B8 MgTe, +4.5% shear strain between [1-100] and [11-20] / DFT (PBEsol) / static εr 19.1 [experimental value: unstrained MgTe (β, wurtzite, P63mc): static permittivity 6.1]
HfScAgS4 (Imma, no. 74) / DFT (r2SCAN) / √⟨u_a²⟩ of Ag at 298 K 0.118 Å / b-axis RMS displacement of Ag at 298 K 0.128 Å / Ag c-axis RMS displacement at 298 K 0.120 Å / √⟨u_a²⟩ of Sc at 298 K 0.104 Å / b-axis RMS displacement of Sc at 298 K 0.097 Å / Sc c-axis RMS displacement at 298 K 0.099 Å
BiLaNaKO5 (P4/nmm, no. 129) / DFT (r2SCAN) / theoretical E_gap 1.83 eV
RuCo2Sb4 (I4/mmm, no. 139) / r2SCAN+rVV10 / mean atomic volume 18.8 Å³/atom
Ni3Ba (R-3m, no. 166) / DFT (r2SCAN) / saturation magnetization 0.079 T / P(EF) 1 %
LaSrON (R3m, no. 160) / DFT (r2SCAN) / specific isochoric heat capacity cv at T = 298 K 0.349 J/g·K
CaAl2Si2-type Cd2BaAs2 (P-3m1, no. 164) / hybrid DFT (HSE06) / theoretical min. direct gap 0.98 eV [experimental value: band gap 0.73 eV (powder, photoluminescence)]
C28H12F4N4O2S2 (P-1) / DFT-LDA (remark: doubtful: the gap is so narrow that the bands may be inverted) / direction-averaged hole mass mh (harmonic mean) 1.381 m_0
GaPt12Fe3 (P4/mmm, no. 123) / DFT (r2SCAN) / zz component of the Ga electric-field-gradient tensor in its principal axis system 0.31 ×10²¹ V/m² / η of the EFG at Ga 0.85 / magnitude of the Ga quadrupole coupling constant 1.29 MHz / max. NQR freq. (Ga) 0.716 MHz
Cu4Y3Si4 (C2/m, no. 12), zinc at the copper position (ZnCu), 1 in 12 / DFT (PBEsol) / density of electronic states g(E) within roughly 0.4 eV on either side of the Fermi level 0.218 states/eV per atom
SnHf2 (Fmmm, no. 69) / hybrid DFT (HSE06) / mean atomic volume 21.8 Å³/atom
AlIrRuHf (F-43m, no. 216) / r2SCAN + SOC (remark: The undoped crystal's own electrons and holes change the coefficient by 10 μV/K or more up to 10¹⁹ per cm³ at 300 K, up to 10¹⁹ at 600 K and up to 10²⁰ at 900 K, and the second set's often at heavier doping and lower temperature too. Those values, of which some even have their sign reversed, hang on the gap, and on giving electrons and holes the same relaxation time. HSE06 gives these bands a gap of 0.49 eV) / S (undoped, τ ∝ 1/DOS, 300 K) 136 uV/K / S (undoped, τ ∝ 1/DOS, 600 K) 88 uV/K / S (undoped, τ ∝ 1/DOS, 900 K) 78 uV/K
melt-quenched amorphous 71.8ZnO–28.2In2O3 (mol%) / r2SCAN with HSE06's shift (remark: a learned potential made the glass) / n(633 nm) 2.165
NiMn3 (P63/mmc, no. 194) / DFT (r2SCAN) / saturation magnetization 0.80 T / P(EF) -39 %
ZnCu2Zr3 (Fd-3m, no. 227) / DFT (r2SCAN) / λe-ph 1.03 / share of the total EPC constant due to the three lowest-frequency phonon branches 24 % / superconducting Tc 7.1 K / Tc (anisotropic) 7.1 K / superconducting transition temperature from the McMillan formula 7.3 K / Tc^AD 7.8 K
Ni3Fe (P4/mmm, no. 123) / DFT (r2SCAN) / optical dielectric constant (real part, 633 nm) -8.4 / ε2 at 633 nm 24
FePd2Ni (P4/mmm, no. 123) / HSE03 / density of electronic states g(E) within roughly 0.2 eV on either side of the Fermi level 0.525 states/eV per atom / spin polarisation of the electronic states near the Fermi level -57.78 % / largest on-site spin moment 3.691 μ_B
GaIr6Co2 (P42/mnm, no. 136) / DFT (r2SCAN) / theoretical E_gap 0.00 eV
NbInSrBaO6 (F-43m, no. 216) / DFT (r2SCAN) / maximum electronic contribution to the Pockels coefficient 0.08 pm/V / refractive index 2.095
MnCaRbI5 (C2/c, no. 15) / r2SCAN+U+rVV10 / Rb 4p PDOS per atom integrated over occupied states 6.0 / centroid of the occupied Rb 4p PDOS (E_VBM = 0) -9.85 eV / Mn 3d PDOS per atom integrated over occupied states 5.3 / centroid of the occupied Mn 3d PDOS (E_VBM = 0) -3.52 eV / I 5p PDOS per atom integrated over occupied states 5.7 / centroid of the occupied I 5p PDOS (E_VBM = 0) -1.20 eV
hexagonal TbO3H3 (P63/m, no. 176) / DFT (r2SCAN) / B/G ratio 2.42 / longitudinal sound velocity 4.77 km/s / shear sound velocity 2.47 km/s / Debye sound velocity vD 2.76 km/s / TD 400 K / κ_min 1.3 W/(m K)
ordered scheelite-type Mo2FeBi3O12 / r2SCAN+U / mean Bader basin volume V_Bader of Bi 17.3 Å³ / mean Bader basin volume V_Bader of Fe 9.0 Å³ / mean Bader basin volume V_Bader of Mo 9.9 Å³ / mean Bader basin volume V_Bader of O 14.0 Å³
PtS2 (P63mc, no. 186), at 600 K / r2SCAN+rVV10 / lattice component of thermal conductivity (κl) 42 W/(m K) / phonon thermal conductivity of the isotopically pure crystal 43 W/(m K) / lattice thermal conductivity κL for 100 nm grains 20 W/(m K) / thermal diffusivity due to phonons 20 mm²/s / isochoric heat capacity Cv 2.07 MJ/(m³ K) / anharmonic phonon linewidth as a percentage of phonon frequency (weighted by heat capacity) 0.63
Al4AgPt3Ca2 (P-4m2, no. 115) / DFT (r2SCAN) / mean Bader basin volume V_Bader of Ca 13.8 Å³ / mean Bader basin volume V_Bader of Pt 35.5 Å³ / mean Bader basin volume V_Bader of Ag 24.0 Å³ / mean Bader basin volume V_Bader of Al 8.2 Å³
Ir5MgLa2B2 (P4/mbm, no. 127) / DFT (r2SCAN) / magnitude of the Mg quadrupole coupling constant 2.61 MHz / max. NQR freq. (Mg) 0.782 MHz / zz component of the B electric-field-gradient tensor in its principal axis system 0.36 ×10²¹ V/m² / magnitude of the B quadrupole coupling constant 0.353 MHz / max. NQR freq. (B) 0.178 MHz
Y5Si3/Si (001), with segregated O / r2SCAN with HSE06 band edges (remark: this method failed its lab check) / barrier height ΦBn 0.16 eV / barrier height ΦBp 0.96 eV
AlIn4La5 (P4/mmm, no. 123) / DFT (r2SCAN) / elastic constant C11 64.4 GPa / elastic constant C12 43.1 GPa / elastic constant C13 46.7 GPa / elastic constant C33 62.2 GPa / elastic constant C44 41.4 GPa / elastic constant C66 43.1 GPa
Mo2Cr2CN3 (P3m1), V substituting for Cr (site 1 of 2), 25% V / DFT (PBEsol) / density of electronic states g(E) within roughly 0.4 eV on either side of the Fermi level 0.453 states/eV per atom
V6CN3 (R3, no. 146) / DFT (r2SCAN) (remark: metallic, and in good metals electrons carry most of the heat) / B/G ratio 2.04 / longitudinal sound velocity 8.94 km/s / shear sound velocity 4.87 km/s / Debye sound velocity vD 5.43 km/s / TD 755 K / κ_min 2.3 W/(m K)
Cu2IrSc3 (P-3m1, no. 164) / DFT (r2SCAN) / elastic constant C11 189 GPa / elastic constant C12 88.6 GPa / elastic constant C13 81.0 GPa / elastic constant C33 195 GPa / elastic constant C44 43.3 GPa / elastic constant C14 -9.2 GPa
Ba2SiS8O28 (P21/c, no. 14) / DFT (r2SCAN) / mean atomic volume 15.9 Å³/atom
Hg2Cd2MgTe5 (Cm, no. 8) / PBE0 / theoretical smallest valence-to-conduction band gap at the same k-point 1.618 eV